1. beta-cristobalite SiO2 (I-42d), -1.5% biaxial strain parallel to (110): BKS (force field) elastic strain energy 1.809 meV atom⁻¹, mean in-plane stress (negative in compression) -1.017 GPa
2. half-Heusler GdNiBi: r2SCAN magnetic moment per atom 0.00 μB/atom
3. Ag2La2MgTe5 (R3m): r2SCAN+rVV10 volume 33.6 Å³/atom
4. CdAs2O6 (P-31m): PBEsol (remark: without LO-TO splitting) highest phonon wavenumber at q = 0 (without LO–TO splitting) 723 cm⁻¹
5. pyrite CuS2: PET-OMAD-S (machine-learned potential) (remark: without LO-TO splitting) highest phonon wavenumber at q = 0 (without LO–TO splitting) 511 cm⁻¹ [measured: highest zone-centre phonon 512 cm⁻¹ (powder, Raman scattering in a diamond anvil cell)]
6. NaCl-type BaS, -1% biaxial strain parallel to (001): PBE+D3(BJ)+SOC (remark: doubtful) me* 0.43 m_0
7. LiFe2P2 (I4/mmm): r2SCAN site magnetic moment (max.) 0.86 μ_B, spontaneous magnetization 0.31 T, absolute value of the spin polarization at EF 6 %, energy gain of the FM state over the most stable alternative spin configuration 5 meV per magnetic atom
8. Zr2TiN3 (Immm), (001)-oriented surface, t_film = 14.1 Å: MACE-MPA-0 (machine-learned potential) surface energy γ 2.30 J m-2
9. CaSn2F6 (P-1): PBE mass density 3.95 g/cm^3, energy above the convex hull of competing phases 3 meV atom⁻¹, cohesive energy (E_coh) 4.50 eV per atom
10. Rb2PtBr4 (P4/mmm): r2SCAN+rVV10 magnetic moment per atom 0.00 μB/atom
11. γ-MoC (P-6m2): PBE frequency of the lowest Γ-point optical mode (negative values denote imaginary frequencies) 525.8 cm⁻¹
12. InS (R-3m): r2SCAN calculated energy gap 0.38 eV [measured: InS (orthorhombic, Pnnm): band gap 2.11 eV (single crystal, 10 K, optical absorption)]
13. Li4WO5 (P-1): PBE mass density 5.28 g/cm^3, energy above the convex hull of competing phases -71 meV atom⁻¹, cohesive energy (E_coh) 5.26 eV per atom
14. Li3Ca3Zn2P2 (R3m): PBE volume 20.4 Å³/atom
15. Rb2PbO3 (Cmc2_1): the Bethe-Salpeter equation (on r2SCAN's bands) BSE binding energy of the lowest singlet exciton 0.823 eV, energy offset ΔE of the lowest optically bright exciton from the lowest singlet state 0.000 meV, total oscillator strength per unit volume of the lowest-energy bright exciton 0.41 per nm³, polarization-maximized oscillator strength of the lowest bright excitonic transition 1.2 per nm³, singlet–triplet exchange splitting of the lowest exciton 318.2 meV
16. Rb2NaAu3Bi2 (C2/m): r2SCAN+rVV10 mass density 8.33 g/cm^3, energy above the convex hull of competing phases 13 meV atom⁻¹, cohesive energy (E_coh) 2.79 eV per atom
17. Li3As (Fm-3m): PBEsol frequency of the lowest Γ-point optical mode (negative values denote imaginary frequencies) 191.9 cm⁻¹
18. Sr2Cd2Zn (Immm): r2SCAN volume 29.8 Å³/atom
19. LiAlO2 (P3m1): MACE-MPA-0 (machine-learned potential) volume 10.3 Å³/atom [measured: LiAlO2 (P41212): volume 10.52 Å³/atom (diffraction)]
20. ZnTe, doped with 10^19.9 cm⁻³ As, grown at 1000 °C with anion share 0.2: HSE (33% exact exchange) defect energies in mass action log10 of the hole concentration in cm⁻³ 19.81, log₁₀ solid solubility (cm⁻³) 19.83, chemical potential excess over saturation 0.0309 eV
21. CaPd2Si2 (I4/mmm), using the CaNi2Si2 cell parameters: PBEsol mean distance to the closest neighbouring atom 2.428 Å, average distance from the Pd site to its 4 nearest neighbors 2.355 Å
22. rock-salt LiI, -1.5% biaxial strain parallel to (001): PBEsol elastic strain energy 1.993 meV atom⁻¹, mean in-plane stress (negative in compression) -0.803 GPa
23. AgGaTe2 (P-4m2): HSE06 with spin-orbit coupling offset of the lowest direct bandgap above the fundamental bandgap (HSE06 hybrid functional with spin–orbit interaction) 0.00 eV, HSE06 band gap reduction due to spin-orbit coupling 0.25 eV
24. Cu2AlBS4 (I-4): HSE06 calculated energy gap 3.02 eV